Simulation summary

TiF4 (I4122) by r2SCAN => calculated density 1.90 g/cm3, energy above the convex hull of competing phases 113 meV per atom, energy of cohesion 5.15 eV/atom [experimental value: TiF4 (Pnma): density = 2.798 g/cm³ (293.7 K), cohesive energy = 5.06 eV per atom (heats of formation)]
ordered Ga0.2Al0.8As0.8Sb0.2 (R3m), -2.4% (0001) biaxial strain by PBE => calculated electronic band gap 0.19 eV
Cs2ThCl6 (Fm-3m) by PBEsol => volume 34.0 Å³ per atom [experimental value: Cs2ThCl6 (P-3m1): volume = 33.68 Å³/atom (diffraction)]
α-rhombohedral B, pressurized to 10 GPa by optB88-vdW => calculated lowest direct band-gap energy E_dir 1.658 eV [experimental value: B (amorphous): smallest direct gap = 1.38 eV (film, from spectral dependence of imaginary permittivity, optical constants)]
Sc2Mg5Sn2C (R-3m), wavelength: 532, thickness: 10 by PBEsol, for the best-conducting or the mean polarisation => lowest plasmon energy ħω_p (highest-conductivity or averaged polarization) 12.45 eV
K2Li3AsTe (R-3m) by HSE06 => calculated minimum vertical gap between the valence and conduction bands 0.54 eV
PbS (R3m) by r2SCAN => volume 57.9 Å³ per atom [experimental value: PbS (Fm-3m): volume = 25.91 Å³/atom (150 K, diffraction)]
Na3VO3Se (R3c) by r2SCAN => calculated density 3.09 g/cm3, energy above the convex hull of competing phases -25 meV per atom, energy of cohesion 4.44 eV/atom
VO2 (Cmcm) by r2SCAN+U => maximum local magnetic moment 0.95 μB, saturation magnetic polarisation Js 0.21 T, energy of the lowest non-ferromagnetic order relative to the ferromagnetic state 12 meV per magnetic atom
Zn2SO (P-4m2) by HSE06@PBE => calculated electronic band gap 1.78 eV [experimental value: ZnO0.5S0.5 (alloy): band gap = 2.6 eV (film)]
fluorite-type CoSi2 (Fm-3m), -0.75% uniaxial strain along [001] by r2SCAN => lowest q = 0 optical phonon frequency ν_opt (minus sign if imaginary) 336.8 cm-1, basal-plane ρe-ph at 300 K 8.824 μΩ-cm, 300 K lattice-scattering resistivity along c 9.041 μΩ-cm, total EPC strength λ 0.385, electron mean free path at 300 K 11.14 nm [experimental value: unstrained CoSi2 (Fm-3m): resistivity = 15 μΩ cm (single crystal, 298 K, high residual resistivity from defects); unstrained CoSi2 (fluorite, Fm-3m): resistivity = 15 μΩ cm (298 K, approximate)]
rock-salt MgS by revPBE => effective mass of electrons 0.35 m_e
Nb2HfO6 (P42/mnm) by PBEsol => calculated largest gap near EF 1.646 eV, calculated energy of the lowest unoccupied state relative to the highest occupied state 0.019 eV
GaAl3O6 (R3), neutral O vacancy (site 1 of 2), 40-atom cell by PBE+D3(BJ) => calculated largest gap near EF 3.736 eV, calculated energy of the lowest unoccupied state relative to the highest occupied state 3.736 eV [experimental value: GaAl3O6 (alloy, R-3c): band gap = 7.88 eV (film, XPS energy-loss onset)]
Au2BiP2 (C2/m) by r2SCAN+rVV10 => calculated density 10.05 g/cm3, energy of cohesion 3.54 eV/atom
GeSSe (P3m1) by PBE+D3(BJ) => lowest q = 0 optical phonon frequency ν_opt (minus sign if imaginary) 139.6 cm-1
Ag2In3Pb (Fmm2) by r2SCAN => volume 23.5 Å³ per atom
TiV2Mo (F-43m) by PBE => volume 14.8 Å³ per atom
KO3Br (R3m), +3.6% biaxial strain in the (0001) plane by r2SCAN (remark: doubtful) => lattice parameter c 7.849 angstrom [experimental value: unstrained KO3Br (R3m): a = 6.01, c = 8.162 Å (295 K, powder X-ray diffraction)]
NaHSO4·H2O (Cc) by r2SCAN => low-frequency dielectric constant 4.8
Ti5Ga3 (P63/mcm) by r2SCAN => ΔEf -0.48 eV/atom
Mg3MoO6 (R3) by BEEF-vdW => calculated density 4.03 g/cm3
Ca2AsI (R-3m) by rev-vdW-DF2 => calculated density 3.86 g/cm3, energy above the convex hull of competing phases -35 meV per atom
NiCr2Se2S2 (C2/m) by r2SCAN => ΔEf -0.80 eV/atom
Li4Pt3AuH4 (P4/mmm) by vdW-DF-cx => calculated density 11.37 g/cm3, energy above the convex hull of competing phases 46 meV per atom, density of states at the Fermi level 0.20 per eV per atom
LaScN2 (R-3m) by r2SCAN => calculated density 5.95 g/cm3, energy above the convex hull of competing phases 191 meV per atom, energy of cohesion 6.04 eV/atom
BaNi12B6 (R-3m) by r2SCAN => net spin moment 0.00 Bohr magnetons per atom
ScSiS (P4/nmm) by PBEsol => ΔEf -1.28 eV/atom
MoNiP8 (P-31c) by r2SCAN => photon-energy span of the hyperbolic band 0.00 eV, C*ab 2, lightness L* 76, CIELAB a* 1, color coordinate b* 1, solar absorptance of a flat surface 48 %
Rb2LiGdCl6 (Fm-3m) by r2SCAN+rVV10 (remark: the magnetic order is undecided) => maximum local magnetic moment 6.94 μB, saturation magnetic polarisation Js 0.30 T, energy of the lowest non-ferromagnetic order relative to the ferromagnetic state 0.0 meV per magnetic atom
Ce3Ga2B12 (I4/mmm) by r2SCAN (remark: the magnetic order is undecided) => net spin moment 0.00 Bohr magnetons per atom
WN2H (R3m) by r2SCAN => calculated density 9.03 g/cm3, energy of cohesion 5.31 eV/atom, density of states at the Fermi level 0.416 per eV per atom